Calculated properties

When YC8 (space group P6/mmm) is calculated with DFT-PBEsol, the volume per atom is 10.2 A^3/atom. We ran r²SCAN+U on UB4O8 (space group C2/c) and found that its volume per atom is 8.6 A^3/atom. In experiments on Zn4Si2O7(OH)2·H2O (Imm2), the volume is 11.53 Å³/atom (diffraction). When hemimorphite (Zn4Si2O7(OH)2·H2O) is calculated with DFT (r2SCAN), the volume per atom is 11.5 A^3/atom. When Hg7 In5 (space group C2/m) is calculated with DFT (r2SCAN), the volume per atom is 26.2 A^3/atom.